Computed values

formula & space group & case & expt. & functional & remark & result \\
\hline
Sc$_3$MgRu$_2$ & P4/mmm & - & - & DFT-r2SCAN & - & magnetic moment 0.00 Bohr magnetons per atom \\
RhCuAl$_2$ & Fm$\bar{3}$m & - & - & PET-OMAD-S (machine-learned potential) & - & VRH shear modulus G 45.38 GPa; Young's modulus (Voigt–Reuss–Hill average) 124.1 GPa; elastic stiffness constant C$_{11}$ 173.2 GPa; elastic stiffness constant C$_{12}$ 147.3 GPa; elastic stiffness constant C$_{44}$ 97.68 GPa; Poisson's ratio (Voigt–Reuss–Hill average) 0.367 \\
AgCa$_2$YSe$_4$ & Cmmm & - & - & r2SCAN+rVV10 & - & E$_f$ -1.86 eV/atom \\
MgHgZnTe$_3$ & P3m1 & - & - & DFT (LDA) & - & E$_f$ -0.42 eV/atom \\
TaNbSe$_8$I & I422 & - & - & DFT-PBEsol & - & E$_f$ -0.59 eV/atom \\
K$_2$Ca$_2$AsP & P4mm & - & - & MACE-MPA-0 (machine-learned potential) & - & minimum optical phonon frequency ω$_{min}$ at the Γ point (imaginary modes negative) 52.53 1/cm \\
TiNbWAl5 & P4/mmm & - & - & PET-MAD-S 1.6 (machine-learned potential) & without LO-TO splitting & maximum zone-center phonon frequency (no LO-TO splitting) 335 1/cm \\
MoClF$_2$ & I4$_1$/amd & - & - & r2SCAN+U & - & maximal altermagnetic spin-splitting energy 0.48 eV; mean altermagnetic spin-splitting energy ⟨ΔE⟩ 0.098 eV; energy of the lowest non-altermagnetic order relative to the lowest altermagnetic order 10.9 meV per magnetic atom \\
Cu2MoRu & P4/mmm & - & - & DFT-PBE & - & E$_f$ 0.31 eV/atom \\
Sc3MnC4 & Immm & - & - & DFT-r2SCAN & - & ρ$_{calc}$ 4.33 g/cm3; energy relative to the most stable decomposition products -32 meV/atom; cohesive energy E$_c$ 6.28 eV/atom; total density of states (TDOS) at E$_F$ 0.25 per eV per atom \\
YAuS$_2$(0001) & P6$_3$/mmc & - & - & r2SCAN+rVV10 & - & surface EA (semi-local DFT) 3.91 eV; depth of the valence band maximum below the vacuum level in semilocal DFT 5.78 eV \\
Ga2Se2S & Imm2 & - & - & DFT-HSE06 & - & theoretical smallest direct gap 2.44 eV; ρ$_{calc}$ 4.44 g/cm3 \\
fluorite-type scandium dihydride & - & - & bulk modulus 114 GPa & DFT-PBEsol & - & bulk elastic modulus 103 GPa \\
LiBaMnO$_3$ & Cmcm & - & - & r2SCAN+U & - & ρ$_{calc}$ 5.36 g/cm3 \\
TiFeSb & P4/nmm & element: Fe & - & PBEsol, harmonic & - & lowest non-acoustic phonon frequency at Γ using the PBEsol functional (negative values denote imaginary modes) 94 1/cm; ω$_{max}$(Γ) (PBEsol, no NAC) 265 1/cm; min ω$_{ph}$(q) over cell-doubling q (PBEsol, < 0 if imaginary) 37 1/cm; most negative phonon frequency (PBEsol, 0 if no imaginary modes) 0 1/cm; PBEsol highest phonon frequency ω$_{max}$ 284 1/cm; PBEsol mean phonon frequency ⟨ω⟩ 182 1/cm \\
LiGe & I4$_1$/a & - & volume 17.23 Å³/atom (293 K, diffraction) & DFT-r2SCAN & - & volume per atom 17.1 Å³/atom \\